DFT results

PBEsol+SOC run on Au finished: electron-phonon coupling parameter λ_ep = 0.19, critical temperature for superconductivity = 0.00 K, T_c (anisotropic) = 0.00 K, electronic heat capacity coefficient renormalised by electron-phonon coupling = 0.84 mJ/(K² mol of formula units), sum of the spin-up and spin-down DOS at the Fermi energy = 0.30 per eV per atom, plasma frequency ω_p = 8.6 eV [experiment: electron–phonon coupling constant = 0.13 (femtosecond pump-probe reflectivity), Sommerfeld coefficient = 0.729 mJ/(mol K²) (low-temperature specific heat), plasma energy = 9.03 eV (Drude fit by eye to infrared optical constants)]
r²SCAN run on lanthanum nickel phosphide La6Ni6P17 [I-43m] finished: electron-phonon coupling parameter λ_ep = 0.21, Σλ_ν/λ for the three lowest phonon branches (ν = 1–3) = 9 %, critical temperature for superconductivity = 0.00 K, T_c (anisotropic) = 0.00 K, electronic heat capacity coefficient renormalised by electron-phonon coupling = 18 mJ/(K² mol of formula units), sum of the spin-up and spin-down DOS at the Fermi energy = 0.22 per eV per atom [experiment: Sommerfeld coefficient = 45 mJ/(mol K²) (polycrystal, adiabatic calorimetry)]
r²SCAN run on MoAlB MAB phase [Cmcm] finished: electron-phonon coupling parameter λ_ep = 0.22, Σλ_ν/λ for the three lowest phonon branches (ν = 1–3) = 30 %, critical temperature for superconductivity = 0.00 K, T_c (anisotropic) = 0.00 K, electronic heat capacity coefficient renormalised by electron-phonon coupling = 2.0 mJ/(K² mol of formula units), sum of the spin-up and spin-down DOS at the Fermi energy = 0.23 per eV per atom [experiment: Sommerfeld coefficient = 1.941 mJ/(mol K²) (from the low-temperature heat capacity, on a polycrystal)]
PBEsol+SOC run on Cr3Si-type Nb3Sb finished: electron-phonon coupling parameter λ_ep = 0.30, Σλ_ν/λ for the three lowest phonon branches (ν = 1–3) = 12 %, critical temperature for superconductivity = 0.00 K, T_c (anisotropic) = 0.00 K, electronic heat capacity coefficient renormalised by electron-phonon coupling = 3.7 mJ/(K² mol of formula units), sum of the spin-up and spin-down DOS at the Fermi energy = 0.30 per eV per atom [experiment: electron–phonon coupling constant = 0.3 (polycrystal, by McMillan's formula, McMillan equation), superconducting temperature = 0.2 K (A15, approximate value), Sommerfeld coefficient = 4.4 mJ/(mol K²) (A15, heat capacity)]
PBEsol+SOC run on MnP-type PtGe [Pnma] finished: electron-phonon coupling parameter λ_ep = 0.35, Σλ_ν/λ for the three lowest phonon branches (ν = 1–3) = 27 %, critical temperature for superconductivity = 0.00 K, T_c (anisotropic) = 0.00 K, electronic heat capacity coefficient renormalised by electron-phonon coupling = 1.7 mJ/(K² mol of formula units), sum of the spin-up and spin-down DOS at the Fermi energy = 0.26 per eV per atom [experiment: superconducting temperature = 0.4 K (B31), Sommerfeld coefficient = 1.39 mJ/(mol K²) (below 6 K, from the heat capacity, on a polycrystal)]
r²SCAN run on lanthanum cobalt germanide LaCoGe3 [I4mm] finished: electron-phonon coupling parameter λ_ep = 0.27, Σλ_ν/λ for the three lowest phonon branches (ν = 1–3) = 20 %, critical temperature for superconductivity = 0.00 K, T_c (anisotropic) = 0.00 K, electronic heat capacity coefficient renormalised by electron-phonon coupling = 5.2 mJ/(K² mol of formula units), sum of the spin-up and spin-down DOS at the Fermi energy = 0.35 per eV per atom [experiment: Sommerfeld coefficient = 4.4 mJ/(mol K²)]